Simulation summary

With r2SCAN+rVV10, we obtain for alpha-CsPbI3 (Pm-3m, cubic) a volume of 49.3 Å³/atom. Experimentally, CsPbI3 (Pnma) has a volume of 44.51 Å³/atom (295 K, diffraction).
Calculations on orthorhombic TmNiSi2 (Cmcm, orthorhombic) with r2SCAN yield a volume of 15.6 Å³/atom.
With PET-OMAD-S (machine-learned potential), we obtain for rhombohedral Pd4Cd3 (R-3, rhombohedral) a volume of 16.3 Å³/atom.
Calculations on monoclinic BaMgSe2 (Cm, monoclinic) with LDA yield a volume of 26.3 Å³/atom.
With LDA, we obtain for trigonal Mn2Ga2Si (P-3m1, trigonal) (biaxial ε∥ = -2%, (0001) plane) a volume of 12.9 Å³/atom.
With r2SCANh, we obtain for TiGe53 (F-43m) a volume of 22.8 Å³/atom.
With r2SCAN, we obtain for orthorhombic Tm3Ru (Pnma, orthorhombic) a volume of 24.9 Å³/atom.
Calculations on tetragonal Ca7La2Y2O9 (I4/mmm, tetragonal) with r2SCAN yield a volume of 16.0 Å³/atom.